Calculations on cubic CaGeF6 (Fm-3m, No. 225) with r²SCAN yield an average volume per atom of 16 Å3/atom. With r²SCAN, we obtain for Lu2Mo3O12 (C2/c) (at 600 K) a κL along a of 1.1 W/(m·K), a lattice thermal conductivity along the b axis of 1.2 W/(m·K) and a lattice thermal conductivity κl in the c direction of 1.1 W/(m·K). With HSE06, we obtain for monoclinic Ce(SH)2Cl (P21/m, No. 11) a calculated direct band gap of 3.66 eV. With r²SCAN+U, we obtain for a (210) slab of trirutile NiSb2O6 (remark: may be polar) a surface energy of 1.6 J m⁻². With AM05, we obtain for NiAs-type MgTe (under biaxial strain of +1.5% in the (11-20) plane) an average volume per atom of 26 Å3/atom. Measurements on unstrained MgTe (P63mc) find a volume of 33.00 Å³/atom (diffraction). Calculations on La4AgGaO (Cmcm) with r²SCAN yield a ρ × λ (worst axis) of 121 ×10⁻¹⁶ Ω m². Calculations on monoclinic LiBe2AlS4 (Pc, No. 7) with r²SCAN yield an average volume per atom of 17 Å3/atom. With r²SCAN, we obtain for Co5AlB4 (Pmmm) a formation energy per atom of -0.2 eV atom⁻¹. Calculations on electrons in Mg2ZnN2 (C2/m) with HSE06+SOC yield a thermopower at 900 K for a doping level of 1e+18 cm⁻³ of -455 uV/K, a thermopower at 900 K for a doping level of 1e+19 cm⁻³ of -262 uV/K and a thermopower at 900 K for a doping level of 1e+20 cm⁻³ of -102 uV/K. Calculations on rhombohedral Fe12As5 (R32, No. 155) with r²SCAN yield a magnetic moment per atom of 1.7 Bohr magnetons per atom. Calculations on hexagonal SrFe2Al9 (P6/mmm, No. 191) with r²SCAN yield a G of 51.7 GPa, an elastic modulus (E) of 128 GPa, a Poisson ratio of 0.24, a volumetric mass density of 3.46 g/cc, a bulk modulus −V(∂P/∂V) of 80.9 GPa and a universal anisotropy of 0.51. Calculations on a (11-1) slab of monoclinic AgCuIn2Te2Se2 (C2, No. 5) (Ag-terminated, with Te beneath and, on the other side, Se-terminated, with In beneath) with r²SCAN+rVV10 yield a surface energy averaged over both terminations of 0.45 J m⁻² and a directionally averaged mean tensile surface stress f of 0.2 N/m.